{"compound": "AgMnO3", "space_group": "Im-3", "method": "r2SCAN+U", "d ln M/d ln V": 0.59, "bulk modulus B [GPa]": 193}
{"compound": "Y3MnC3", "space_group": "Cmcm", "method": "r²SCAN", "d ln M/d ln V": 3.50, "bulk modulus B [GPa]": 119}
{"compound": "Sr2Ca8Mg", "space_group": "C2/m", "method": "r²SCAN", "d ln M/d ln V": 0.26, "bulk modulus B [GPa]": 16.5}
{"compound": "La3Co2Sn7", "space_group": "Cmmm", "method": "r²SCAN", "d ln M/d ln V": 6.39, "bulk modulus B [GPa]": 72.5}
{"compound": "B2 VFe", "method": "r²SCAN", "d ln M/d ln V": 2.63, "bulk modulus B [GPa]": 111, "lab value": "bulk modulus 176 GPa (ultrasonic pulse-echo)"}
{"compound": "Ta4Nb3V", "space_group": "P4/mmm", "method": "r²SCAN", "d ln M/d ln V": 3.75, "bulk modulus B [GPa]": 181}
{"compound": "SrMnPdGe2", "space_group": "I-4m2", "method": "r²SCAN", "d ln M/d ln V": 0.43, "bulk modulus B [GPa]": 77.8}
{"compound": "Co4Zn5", "space_group": "I4/mmm", "method": "r²SCAN", "d ln M/d ln V": 0.67, "bulk modulus B [GPa]": 137}
{"compound": "BiCuTeO6", "space_group": "Pc", "method": "r²SCAN", "d ln M/d ln V": 1.45, "bulk modulus B [GPa]": 137}
{"compound": "FeCo2InC", "space_group": "P4/mmm", "method": "r²SCAN", "d ln M/d ln V": 1.35, "bulk modulus B [GPa]": 189}
{"compound": "Fe6Ga2Al", "space_group": "C2/m", "method": "r²SCAN", "d ln M/d ln V": 0.55, "bulk modulus B [GPa]": 154}
{"compound": "Cu3NiSe4", "space_group": "I-42m", "method": "r²SCAN", "d ln M/d ln V": 3.06, "bulk modulus B [GPa]": 75.3}